At the HSE12s level, FePt₃ in I4/mmm (remark: doubtful) shows an atomic volume of 14.8 A^3/atom. In experiments on FePt3 (Pm-3m), the volume is 14.42 Å³/atom (diffraction).